Simulation summary

Q: What does hybrid DFT (HSE06) give for lithium replacing zinc in CdZnSe2 (#122) (remark: further charges may be stable)?
A: The (1+/1-) CTL above the VBM is 0.10 eV and the (1+/1-) CTL below the CBM is 1.80 eV.

Task: estimate the DFT (r2SCAN) result for neutral copper in an interstitial position in Cs2ZnSi (#63) (32-atom supercell).
Answer: calculated largest gap near EF 0.433 eV and calculated energy gap between occupied and unoccupied states 0.433 eV

When NbO2 (I41/a) is measured, the longitudinal speed of sound is 7.877 km/s (tetragonal, 298 K, Hill average from single-crystal constants, ultrasonic pulse), the transverse speed of sound is 4.041 km/s (tetragonal, 296 K, Hill average from single-crystal constants, ultrasonic pulse) and the Debye temperature is 591 K (single crystal, 295 K, from elastic constants, ultrasonic pulse transit times).
Q: What does DFT (r2SCAN) give for distorted-rutile NbO2 (#88)?
A: The B/G ratio is 2.60, the vl is 7.81 km s⁻¹, the sound velocity vT (shear mode) is 3.94 km s⁻¹, the Debye-averaged speed of sound is 4.41 km s⁻¹, the Debye temperature θD is 578 K and the glass limit of κ_lat is 1.7 W/(m K).

Task: estimate the DFT (r2SCAN) result for the (320) surface of Al2CS (#33) (remark: may be polar).
Answer: E_surf 1.5 J/m^2

Task: estimate the DFT (r2SCAN) result for a neutral Pd vacancy (site 3 of 3) in La2ScPd4Si3 (P-4m2) (30-atom cell, from the pure elements).
Answer: energy of formation 2.2 eV

Q: What does r²SCAN+rVV10 give for K3Ce3US8 (#166)?
A: The avg. Bader charge (K) is 0.82 e, the avg. Bader charge (Ce) is 1.89 e, the avg. Bader charge (U) is 2.12 e and the avg. Bader charge (S) is -1.28 e.

Q: What does r²SCAN with HSE06 band edges give for a LaGa2/β-Ga2O3(001) Schottky contact (remark: this method failed its lab check)?
A: The electron injection barrier is 0.01 eV and the hole injection barrier is 4.18 eV.

Task: estimate the DFT (LDA) result for Hf2W2N3 (#44) (-3% biaxial strain parallel to (010)).
Answer: density of electronic states g(E) within roughly 0.2 eV on either side of the Fermi level 0.439 states/eV per atom

Task: estimate the r²SCAN+rVV10 result for Cs2RbBi (#194).
Answer: density of states effective mass for electrons 0.16 m₀, 300 K effective density of conduction-band states NC 1.5e+18 cm^-3, ΔE to next CB 1.73 eV, hole mass 1.6 m₀, density of states effective mass of holes 3.2 m₀ and effective density of states in the valence band at 300 K 1.5e+20 cm^-3

Q: What does DFT (r2SCAN) give for SrMg2WN4 (#31)?
A: The shear modulus G is 45.4 GPa, the Young's modulus E is 119 GPa, the transverse contraction ratio is 0.31, the density ρ is 5.31 g/cm³, the modulus of hydrostatic compression is 99.4 GPa and the universal anisotropy index (5G_V/GR + KV/KR − 6) is 1.2.

Q: What does r²SCAN+rVV10 give for Ag2(SH)Cl (#99)?
A: The main component Vzz of the EFG tensor at Ag is -11.0 ×10²¹ V/m², the EFG asymmetry (Ag) is 0.89, the main component Vzz of the EFG tensor at H is 2.24 ×10²¹ V/m², the EFG asymmetry (H) is 0.00, the magnitude of the H quadrupole coupling constant is 0.155 MHz and the H NQR frequency ν_NQR (highest line) is 0.116 MHz.

Q: What does DFT (r2SCAN) give for GdYbRh2B2N2 (#99)?
A: The ρλ along the worst axis is 35.0 ×10⁻¹⁶ Ω m².

Task: estimate the DFT (r2SCAN) result for Sc2Mn3Si4 (#14).
Answer: main component Vzz of the EFG tensor at Sc 1.43 ×10²¹ V/m², EFG asymmetry (Sc) 0.51, magnitude of the Sc quadrupole coupling constant 7.62 MHz and Sc NQR frequency ν_NQR (highest line) 1.59 MHz

Task: estimate the DFT (r2SCAN) result for Ag2BeSiSe4 (#82) (evaluated at temperature T = 300 K).
Answer: phonon frequency at 50% of cumulative κ_lat (grain size 100 nm) 39 cm^-1 and phonon frequency at 90% of cumulative κ_lat (grain size 100 nm) 139 cm^-1

Task: estimate the r²SCAN+U result for MnZrV2O6 (#1).
Answer: effective mass of electrons at an angle of 20° to the normal of the (100) plane 3.7 m₀, electron effective mass along [1−1−1] 7.2 m₀ and me* (11° from [01−1]) 13 m₀

Task: estimate the r²SCAN+rVV10 result for a-Si0.5B0.22Mg0.18Al0.1O1.66 (remark: a learned potential made the glass).
Answer: electronic contribution to the dielectric constant 2.32 and static dielectric constant ε0 5.19